Computed values

LaPaN2Te (I4mm) by DFT-r2SCAN => energy above hull 0.0 meV/atom, cohesive energy 6.38 eV/atom, density 8.25 g/cm³, formation energy with spin-orbit coupling -1.962 eV/atom
ZrYAs (I4/mmm, No. 139) by DFT-r2SCAN => states at the Fermi level per eV per atom of its element (Y 4d) 1.14, states at the Fermi level per eV per atom of its element (Zr 4d) 0.92, states at the Fermi level per eV per atom of its element (As 4s) 0.009, states at the Fermi level per eV per atom of its element (As 4p) 0.075
F4̄3m NbRuSb (110) on a P4₂/nmc HfO₂ (100) substrate by r2SCAN+rVV10 with HSE06 band edges => valence offset (film less substrate) 3.65 eV, conduction offset (film less substrate) -1.66 eV
NbTiN (P4/nmm, No. 129) by DFT-PBEsol => elastic constant C33 377.8 GPa, elastic constant C44 75.02 GPa, Poisson's ratio (Hill average) 0.338, longitudinal speed of sound in a polycrystal 7.114 km/s, transverse speed of sound in a polycrystal 3.518 km/s, elastic Debye temperature 506.9 K
CuPd₃Ti (Cmcm, No. 63) by DFT-r2SCAN => formation energy -0.5 eV/atom
C₁₂H₁₄CaN₄O₈ (C2/c, No. 15) by r2SCAN+rVV10 => electron mass (at 5° from a) 17 m_e, electron mass (along b) 36 m_e, electron mass (at 5° from the normal to the ab plane) 49 m_e
Zn₃Si₂GeP₆ (C2, No. 5) by DFT-PBEsol => hole mass (harmonic mean over directions) 0.237 m_e, shear modulus (Hill average) 52.59 GPa, Young's modulus (Hill average) 132.0 GPa, highest zone-centre vibration of the computed cell 487.3 cm⁻¹, energy of mixing from ZnGeP2 and ZnSiP2 in the P-4m2 structure -0.478 meV/atom, Poisson's ratio (Hill average) 0.255
wurtzite beryllium oxide, +2% biaxial strain in the (10-10) plane by WC => volume 7 Å³/atom [observed: unstrained BeO (P63mc): volume = 6.90 Å³/atom (diffraction)]
Pd₂Mn (I4/mmm, No. 139) by DFT-r2SCAN => density 10.04 g/cm³, energy above competing phases 28 meV/atom, cohesive energy 4.24 eV/atom, states at Fermi level 0.28 per eV per atom
ErMn6Ge6 (P6/mmm) by DFT-r2SCAN => net moment without 4f moments 0.00 μB per formula unit
IrRh₂Fe₂Y₂B₄ (Fmmm, No. 69) by DFT-r2SCAN => bulk modulus 207 GPa
amorphous Si93Al7 oxynitride with 91% N by r2SCAN+rVV10 (remark: a learned potential made the glass; this method failed its lab check; its conductivities tend to be low) => Allen-Feldman thermal conductivity at 300 K 1.48 W/(m K), thermal diffusivity at 300 K 0.710 mm²/s